{"formula": "SbScO3", "sg": "R3m", "xc": "r²SCAN", "one-third of the trace of the high-frequency dielectric tensor": 4.362, "orientationally averaged refractive index in the long-wavelength limit": 2.088, "optical birefringence (extraordinary minus ordinary)": -0.118}
{"formula": "CsVOCl4", "sg": "C2, monoclinic", "xc": "GGA-PBEsol", "remark": "doubtful", "one-third of the trace of the high-frequency dielectric tensor": 3.380, "orientationally averaged refractive index in the long-wavelength limit": 1.838}
{"formula": "CsBaAs", "sg": "P4/nmm", "xc": "GGA-PBEsol", "remark": "doubtful", "one-third of the trace of the high-frequency dielectric tensor": 6.559, "orientationally averaged refractive index in the long-wavelength limit": 2.561}
{"formula": "KCdSbBr5Cl", "sg": "P1, triclinic", "xc": "GGA-PBEsol", "one-third of the trace of the high-frequency dielectric tensor": 3.800, "orientationally averaged refractive index in the long-wavelength limit": 1.949}
{"formula": "Ba2SrO3", "sg": "Immm, orthorhombic", "case": "-1.5% uniaxial strain along [010]", "xc": "r2SCAN+D3(BJ)-ATM", "one-third of the trace of the high-frequency dielectric tensor": 3.800, "orientationally averaged refractive index in the long-wavelength limit": 1.949}
{"formula": "CaMg2In2N4", "sg": "Cm, monoclinic", "xc": "GGA-PBEsol", "remark": "doubtful", "one-third of the trace of the high-frequency dielectric tensor": 7.907, "orientationally averaged refractive index in the long-wavelength limit": 2.812}
{"formula": "BeCdO2", "sg": "P-4m2, tetragonal", "xc": "GGA-PBEsol", "remark": "doubtful", "one-third of the trace of the high-frequency dielectric tensor": 5.298, "orientationally averaged refractive index in the long-wavelength limit": 2.302}
{"formula": "CaO", "xc": "r2SCAN+D3(BJ)", "one-third of the trace of the high-frequency dielectric tensor": 3.530, "orientationally averaged refractive index in the long-wavelength limit": 1.879, "optical birefringence (extraordinary minus ordinary)": 0.000, "experiment": "electronic permittivity = 3.4 (from n squared), refractive index = 1.837 (cubic, 293 K)"}
{"formula": "Sr4SbTe2Cl", "sg": "I4/mmm, tetragonal", "case": "-2.4% biaxial strain in the (100) plane", "xc": "GGA-PBEsol", "remark": "doubtful", "one-third of the trace of the high-frequency dielectric tensor": 7.077, "orientationally averaged refractive index in the long-wavelength limit": 2.660}
{"formula": "tetragonal GeO2", "xc": "LDA", "one-third of the trace of the high-frequency dielectric tensor": 4.433, "orientationally averaged refractive index in the long-wavelength limit": 2.106, "experiment": "electronic permittivity = 4.1 (in the basal plane), refractive index = 2.05 (tetragonal, rutile)"}
{"formula": "MgZnGeSe2S2", "sg": "C2, monoclinic", "xc": "GGA-PBEsol", "one-third of the trace of the high-frequency dielectric tensor": 6.660, "orientationally averaged refractive index in the long-wavelength limit": 2.581}
{"formula": "LiSrP", "sg": "P-6m2, hexagonal", "xc": "PBEsol+D3(BJ)", "remark": "doubtful", "one-third of the trace of the high-frequency dielectric tensor": 8.551, "orientationally averaged refractive index in the long-wavelength limit": 2.924}
{"formula": "ScCuO2", "sg": "P-421m, tetragonal", "xc": "GGA-PBEsol", "remark": "doubtful", "one-third of the trace of the high-frequency dielectric tensor": 7.332, "orientationally averaged refractive index in the long-wavelength limit": 2.708}
{"formula": "cubic BaSnO3", "sg": "Pm-3m, cubic", "xc": "GGA-PBEsol", "remark": "doubtful", "one-third of the trace of the high-frequency dielectric tensor": 4.960, "orientationally averaged refractive index in the long-wavelength limit": 2.227, "experiment": "electronic permittivity = 3.3 (cubic perovskite, single crystal), refractive index = 2.35 (single crystal, at 355 nm, melt-grown, ellipsometry)"}
{"formula": "Ge2SeTe", "sg": "Cm, monoclinic", "xc": "EV93", "remark": "doubtful", "one-third of the trace of the high-frequency dielectric tensor": 27.73, "orientationally averaged refractive index in the long-wavelength limit": 5.266}